crystal & space group & case & measured & theory & average volume per atom [Å3/atom] \\
\hline
MgCu2P2S6 & R3, #146 & - & - & r²SCAN & 20 \\
Ta2Nb5Mo intermetallic & I4/mmm, #139 & - & - & r²SCAN & 18 \\
Sc2RhGa & Fm-3m & - & - & r²SCAN & 18 \\
ScRh2Si2 & I4/mmm & - & - & r²SCAN & 15 \\
Zr3Si & I4/mmm & - & - & r²SCAN & 20 \\
chromium nickel arsenide (CrNi3As2) & Ibam, #72 & - & - & GGA-PBEsol & 12 \\
BiSr2SbO6 & R-3, #148 & pressurized to 8 GPa & - & HSE06 & 14 \\
SrPtGe3 & I4mm & -4.5% biaxial strain in the (001) plane & - & r²SCAN & 20 \\
Ge5Si3 & R3m & +1.2% uniaxial strain along [11-20] & - & GFN1-xTB (tight binding) & 24 \\
cobalt vanadium oxide (CoVO4) & Cmcm, #63 & - & - & r2SCAN+U & 11 \\
Lu3C2H & Immm, #71 & - & - & r²SCAN & 15 \\
Egyptian blue (calcium copper tetrasilicate) & - & - & volume 12.68 Å³/atom (diffraction) & r2SCAN+U & 13 \\
V6IrNi intermetallic & Pm-3, #200 & - & - & SCAN & 13 \\
cesium ytterbium chloride (Cs2YbCl4) & I4/mmm, #139 & - & - & PET-OMat-S (machine-learned potential) & 35 \\
CeB4 & P4/mbm & - & volume 10.62 Å³/atom (diffraction) & revPBE+D3 & 10 \\
calcium rhodium boride (Ca3Rh7B2) & R-3m, #166 & - & - & r²SCAN & 16 \\
Ba2InO3I & P4/nmm & - & - & r²SCAN & 22 \\
Hf3SSeTe4 & P3m1 & - & - & r2SCAN+rVV10 & 28 \\
magnesium silver tin sulfide (MgAg2SnS4) & P-42m, #111 & - & - & r²SCAN & 24 \\
Bi5SnPbLi2Sb & R3m, #160 & - & - & r2SCAN+rVV10 & 31 \\
K2Ga2S2TeSe & Pm & - & - & PBEsol0 & 31 \\
GaAl3In3SbAs6 & Cm, #8 & - & - & GGA-PBEsol & 26 \\
PdF3 & R-3c & - & volume 12.78 Å³/atom (diffraction) & r²SCAN & 13 \\
LaTh3Bi4 intermetallic & Cmmm, #65 & - & - & r2SCAN+rVV10 & 34 \\
lanthanum indium telluride (LaInTe2) & R3m, #160 & ε_[11-20] = -2%, uniaxial & - & vdW-DF & 41 \\
Ti2PdZn intermetallic & I4/mmm, #139 & - & - & vdW-DF3-opt1 & 15 \\
CaTiNi2 intermetallic & P4/mmm, #123 & - & - & r²SCAN & 16 \\
Cu2W2O7 & P-1 & - & - & r²SCAN & 12 \\
C4H6O3 & P21/c, #14 & - & volume 8.87 Å³/atom (200 K, diffraction) & r2SCAN+rVV10 & 8 \\
strontium selenate & I41/a, #88 & (001)-plane biaxial strain: -1.5% & unstrained SrSeO4 (P21/c): volume 14.52 Å³/atom (diffraction) & PET-MAD-S 1.6 (machine-learned potential) & 14 \\
UPuNiPt intermetallic & F-43m, #216 & - & - & r²SCAN & 18 \\
Be2Si5N8 & P-42m & - & - & r²SCAN & 9 \\